DFT results

Within G0W0+BSE, orthorhombic sulfur dioxide (SO2) in Aea2 (under 2 GPa) is found to have a binding energy of the lowest direct exciton of 3.279 eV, an energy of the lowest bright exciton of 3.623 eV and a refractive index at 589 nm with excitons of 1.636. Experiment gives SO2 (Aea2) a refractive index of 1.48 (film, at 670 nm, 85 K, two-angle laser interferometry).

Within HSE06+BSE, Cs2ThBr6 in Fm-3m (on the lattice of Cs2ThI6) (remark: doubtful) is found to have a binding energy of the lowest direct exciton of 2.152 eV, an energy of the lowest bright exciton of 3.539 eV and a refractive index at 589 nm with excitons of 1.798.

Within HSE06+BSE, monoclinic KAlSe2O8 in C2/m is found to have a binding energy of the lowest direct exciton of 2.260 eV, an energy of the lowest bright exciton of 3.743 eV and a refractive index at 589 nm with excitons of 1.691.

Within HSE06+BSE, monoclinic calcium orthovanadate (Ca3V2O8) in C2 (with the lattice vectors of Sr3V2O8) is found to have a binding energy of the lowest direct exciton of 1.867 eV, an energy of the lowest bright exciton of 3.724 eV and a refractive index at 589 nm with excitons of 2.012. In the lab, unstrained Ca3V2O8 (R3c) shows a refractive index of 1.89 (single crystal, about 2% Nd).

trigonal CsCaLaBr6 in P312 was studied in HSE06+BSE (remark: doubtful), where its binding energy of the lowest direct exciton equals 1.916 eV, its energy of the lowest bright exciton equals 4.178 eV and its refractive index at 589 nm with excitons equals 1.810.

Li2GaScO4 in I-4 was studied in HSE06+BSE, where its binding energy of the lowest direct exciton equals 0.753 eV, its energy of the lowest bright exciton equals 5.416 eV and its refractive index at 589 nm with excitons equals 1.863.

YInCl6 in C2 was studied in HSE06+BSE, where its binding energy of the lowest direct exciton equals 1.102 eV, its energy of the lowest bright exciton equals 4.169 eV, its onset of strong absorption (10 per μm) equals 4.048 eV, its reflectance at 589 nm equals 10.12 % and its refractive index at 589 nm equals 1.933.

tetragonal silicon diselenide (SiSe2) in I-42d was studied in G0W0+BSE, where its binding energy of the lowest direct exciton equals 0.283 eV, its energy of the lowest bright exciton equals 3.787 eV and its refractive index at 589 nm with excitons equals 2.557.

cubic calcium hexafluorotitanate (CaTiF6) in Fm-3m was studied in HSE06+BSE, where its binding energy of the lowest direct exciton equals 3.777 eV, its energy of the lowest bright exciton equals 4.527 eV and its refractive index at 589 nm with excitons equals 1.563.

Within HSE06+BSE, orthorhombic KRbO2 in Imm2 is found to have a binding energy of the lowest direct exciton of 2.066 eV.

Within G0W0+BSE, tetragonal calcium tungstate (CaWO4) in I4_1/a (uniaxially strained by +1.5% along [001]) is found to have a binding energy of the lowest direct exciton of 1.425 eV, an energy of the lowest bright exciton of 4.995 eV and a refractive index at 589 nm with excitons of 2.021. In experiments on unstrained CaWO4 (scheelite, I41/a), the refractive index is 1.918 (at 589 nm).

Within HSE06+BSE, monoclinic BaTeCl6 in C2 is found to have a binding energy of the lowest direct exciton of 0.486 eV and an energy of the lowest bright exciton of 2.454 eV.

Within G0W0+BSE, tetragonal zirconium germanate (ZrGeO4) in P4/nbm (+1% biaxial strain parallel to (001)) is found to have a binding energy of the lowest direct exciton of 0.669 eV, an energy of the lowest bright exciton of 4.783 eV and a refractive index at 589 nm with excitons of 2.230.

Within HSE06+BSE, carbon dioxide-III is found to have a binding energy of the lowest direct exciton of 4.877 eV and a refractive index at 589 nm with excitons of 1.493. When CO2 (solid, Pa-3) is measured, the refractive index is 1.41 (at 589 nm).

Within HSE06+BSE, rhombohedral Ca2LaNbO6 in R3 (remark: doubtful) is found to have a binding energy of the lowest direct exciton of 1.127 eV, an energy of the lowest bright exciton of 4.579 eV and a refractive index at 589 nm with excitons of 2.144.

Within HSE06+BSE, monoclinic lutetium pyrosilicate (Lu2Si2O7) in C2/m (under 4.5 GPa) (remark: doubtful) is found to have a binding energy of the lowest direct exciton of 1.137 eV, an energy of the lowest bright exciton of 5.473 eV and a refractive index at 589 nm with excitons of 1.847. Experiment gives Lu2Si2O7 (C2/m) a refractive index of 1.74 (Ce-doped).